First-principles data

formula & space group & system & experiment & functional & result \\
\hline
alpha-Ti & - & -1.2% biaxial strain in the (0001) plane & unstrained Ti (P63/mmc): resistivity 48 μΩ cm (single crystal, along c, 273 K), electron–phonon coupling constant 0.38 (empirical, from tunnelling, Tc and specific heat); unstrained Ti (α, hexagonal close-packed, P63/mmc): resistivity 45.35 μΩ cm (single crystal, in the basal plane, 298 K) & r²SCAN & lowest Γ-point phonon frequency excluding acoustic modes (imaginary reported as negative) 143.7 cm⁻¹; 300 K lattice-scattering resistivity in the basal plane 43.99 μΩ-cm; c-axis electron-phonon resistivity at 300 K 41.33 μΩ-cm; λ 0.510; average distance an electron travels between collisions at 300 K 3.150 nm \\
cubic YPtAs & F$\bar{4}$3m & - & - & PBEsol & lowest Γ-point phonon frequency excluding acoustic modes (imaginary reported as negative) 124.0 cm⁻¹ \\
rock-salt ScS & - & +2% biaxial strain in the (111) plane & - & PET-MAD-S 1.6 (machine-learned potential) & lowest Γ-point phonon frequency excluding acoustic modes (imaginary reported as negative) 307.7 cm⁻¹ \\
cubic W$_3$Nb & Pm$\bar{3}$m & - & - & PBEsol & lowest Γ-point phonon frequency excluding acoustic modes (imaginary reported as negative) 102.6 cm⁻¹ \\
wurtzite BN & - & - & BN (cubic, F-43m): thermal conductivity 6 W/(cm K), or 600 W/(m K) (300 K); BN (h-BN, P63/mmc): thermal conductivity 602 W/(m K) (in the basal plane, 298 K, trilayer, uncertainty 247); BN (hexagonal (α-BN), P63/mmc): thermal conductivity 2.9 W/(m K) (along c) & PBEsol & lowest Γ-point phonon frequency excluding acoustic modes (imaginary reported as negative) 468.6 cm⁻¹; Tr(κ$_L$)/3 at 300 K 699.3 W m⁻¹ K⁻¹; lattice thermal conductivity κ$_⊥$ (normal to c) at 300 K 718.2 W m⁻¹ K⁻¹; c-axis phonon thermal conductivity κ$_{ph}$ at T = 300 K 661.5 W m⁻¹ K⁻¹; average lattice thermal conductivity of the isotopically pure crystal at 300 K 1297 W m⁻¹ K⁻¹ \\
hexagonal TaNb$_2$CN$_2$ & P$\bar{6}$m2 & - & - & r²SCAN & lowest Γ-point phonon frequency excluding acoustic modes (imaginary reported as negative) 130.2 cm⁻¹ \\
CaGaGeH & P3m1 & -1% biaxial strain in the (0001) plane & - & PET-OMAD-S (machine-learned potential) & lowest Γ-point phonon frequency excluding acoustic modes (imaginary reported as negative) 143.3 cm⁻¹ \\
tetragonal HfPd$_2$Si$_2$ & I4/mmm & - & - & PET-OMAD-S (machine-learned potential) & lowest Γ-point phonon frequency excluding acoustic modes (imaginary reported as negative) 100.0 cm⁻¹ \\
tetragonal Pt$_2$CuAl & I$\bar{4}$m2 & - & - & PBEsol & lowest Γ-point phonon frequency excluding acoustic modes (imaginary reported as negative) 115.8 cm⁻¹ \\
rhombohedral ordered Si$_{0.5}$Ge$_{0.3}$Sn$_{0.2}$ & R3m & - & - & LDA & lowest Γ-point phonon frequency excluding acoustic modes (imaginary reported as negative) 35.72 cm⁻¹ \\
MgHg2S3 & I-4m2 & - & - & PET-OMAD-S (machine-learned potential) & lowest Γ-point phonon frequency excluding acoustic modes (imaginary reported as negative) 24.88 cm⁻¹; Tr(κ$_L$)/3 at 300 K 1.276 W m⁻¹ K⁻¹; lattice thermal conductivity κ$_⊥$ (normal to c) at 300 K 1.543 W m⁻¹ K⁻¹; average lattice thermal conductivity of the isotopically pure crystal at 300 K 1.289 W m⁻¹ K⁻¹ \\
CuAu-type NaBi & - & - & - & PBEsol & lowest Γ-point phonon frequency excluding acoustic modes (imaginary reported as negative) 101.8 cm⁻¹ \\
hexagonal-diamond Ge & - & - & - & GFN1-xTB (tight binding) & lowest Γ-point phonon frequency excluding acoustic modes (imaginary reported as negative) 49.09 cm⁻¹ \\
InScSTe$_2$ & - & ultrathin sheet, -1% biaxial strain in its plane & - & PET-OMat-S (machine-learned potential) & lowest Γ-point phonon frequency excluding acoustic modes (imaginary reported as negative) 18.58 cm⁻¹ \\
tetragonal Ca$_2$ZnN$_2$ & I4/mmm & at 8 GPa & - & PET-OMAD-S (machine-learned potential) & lowest Γ-point phonon frequency excluding acoustic modes (imaginary reported as negative) 151.8 cm⁻¹; Tr(κ$_L$)/3 at 300 K 14.27 W m⁻¹ K⁻¹; lattice thermal conductivity κ$_⊥$ (normal to c) at 300 K 14.28 W m⁻¹ K⁻¹; c-axis phonon thermal conductivity κ$_{ph}$ at T = 300 K 14.25 W m⁻¹ K⁻¹; average lattice thermal conductivity of the isotopically pure crystal at 300 K 15.08 W m⁻¹ K⁻¹ \\
trigonal WMoB & P3m1 & - & - & PET-OMat-S (machine-learned potential) & lowest Γ-point phonon frequency excluding acoustic modes (imaginary reported as negative) 156.9 cm⁻¹ \\